DFT results

[r2SCAN+rVV10] ThRu2 (Fd-3m) (remark: the magnetic order is undecided): magnetic moment = 0.12 μB per atom
[r2SCAN] strontium orthoborate (R-3c): volume = 13.5 Å³ per atom; vs experiment: volume 13.48 Å³/atom (diffraction)
[r2SCAN] ordered Mg0.5Cd0.5Ag (Fm-3m): formation energy = -0.15 eV per atom
[r2SCAN] ordered Hg0.5Zn0.5S (P3m1): formation energy = -0.59 eV per atom
[PBEsol] AlRuNi (P3m1), on the lattice of NiCuAl: resistivity times mean free path, ρλ (in the basal plane) = 12.80 10⁻¹⁶ Ω m², resistivity times mean free path, ρλ (along c) = 10.85 10⁻¹⁶ Ω m²
[r2SCAN+rVV10] NbTaN2I2 (Pmm2): least plasma energy over polarisations = 0.35 eV, share of sunlight that a flat surface absorbs = 59 %, plasmonic quality −ε1/ε2 at 633 nm = 0.00, reflectance at 633 nm = 45 %
[linear response in r2SCAN] Tl2Li (I4/mmm): electron-phonon coupling λ = 0.98
[PBE+D3(BJ)] NbWSe4 (Cm), sheet, 1 layer: cleavage energy = 0.63 J/m²
[r2SCAN+U+rVV10] vanadium(III) bromide (P63/mcm): volume = 28.3 Å³ per atom
[r2SCAN] Co2Li3Ge2 (R-3m): largest atomic moment = 0.96 μB, magnetisation = 0.00 T, size of the spin polarisation at Fermi level = 0.0 %, lead of parallel spins over the best other order = -20 meV per magnetic atom
[PBEsol] Al2Pd2Ba (I4/mmm), wavelength: 633, thickness: 10: least plasma energy over polarisations = 3.53 eV, reflectance at 633 nm = 75 %, plasmonic quality −ε1/ε2 at 633 nm = 1.31, lightness L* = 87, redness a* = -5, yellowness b* = 20
[PBE] AlSr2SbO6 (Fm-3m): magnetic moment = 0.00 μB per atom
[PBE] Sc2YLi3Si3 (Amm2): density = 2.91 g/cm³, energy above competing phases = 5 meV/atom, cohesive energy = 4.02 eV/atom, states at Fermi level = 0.11 per eV per atom
[r2SCAN+D4] Si2I3Br2 (P-1): density = 3.60 g/cm³
[PET-MAD-S 1.6+D3(BJ) (machine-learned potential)] AlBNP (P3m1), -0.5% uniaxial strain along [1-100]: volume = 11.3 Å³ per atom
[r2SCAN+rVV10] HfOSe (P213): density = 9.38 g/cm³, energy above competing phases = 46 meV/atom, cohesive energy = 6.74 eV/atom